Calculated properties

Task: estimate the PBEsol result for trigonal LaZrSbO6 (space group P312).
Answer: bulk modulus 135 GPa

Q: What does r²SCAN give for tetragonal Y2Rh5AlB2 (space group P4/mbm)?
A: The bulk modulus is 186 GPa.

Q: What does r²SCAN give for NaCl-type lanthanum monoxide?
A: The bulk modulus is 135 GPa.

Task: estimate the MACE-MPA-0 (machine-learned potential) result for NbNiB (space group P-62m).
Answer: bulk modulus 222 GPa

Task: estimate the r2SCAN+rVV10 result for Y2S3 (space group Fddd).
Answer: bulk modulus 55 GPa

Task: estimate the r²SCAN result for hexagonal CsGeSb (space group P63mc).
Answer: bulk modulus 27 GPa

Q: What does r2SCAN+U give for monoclinic YMnTeO6 (space group C2/c)?
A: The bulk modulus is 151 GPa.

Q: What does r2SCAN+U give for monoclinic Sr3Mn2VO9 (space group P2/c)?
A: The bulk modulus is 155 GPa.

Q: What does PBEsol give for trigonal Cs2CeI6 (space group P-3m1)?
A: The bulk modulus is 11 GPa.

Task: estimate the r²SCAN result for rhombohedral Be7B2C3 (space group R3m).
Answer: bulk modulus 207 GPa

Task: estimate the optB88-vdW result for alpha-tin selenide (space group Pnma).
Answer: bulk modulus 28 GPa
Measurements on it find a bulk modulus of 31.1 GPa (alpha-SnSe, GeS type, orthorhombic Pnma, synchrotron powder XRD in DAC).

Task: estimate the r²SCAN result for tetragonal HfPt5Ge (space group P4/mmm).
Answer: bulk modulus 225 GPa

Q: What does r²SCAN give for orthorhombic Sr2ZnAl (space group Amm2)?
A: The bulk modulus is 29 GPa.

Q: What does r²SCAN give for monoclinic CaLa8Ir4 (space group C2/m)?
A: The bulk modulus is 35 GPa.

Task: estimate the r²SCAN result for monoclinic Ba8Mg2Au (space group C2/m).
Answer: bulk modulus 13 GPa

Q: What does r²SCAN give for SrY2SnTe2 (space group P-3m1)?
A: The bulk modulus is 48 GPa.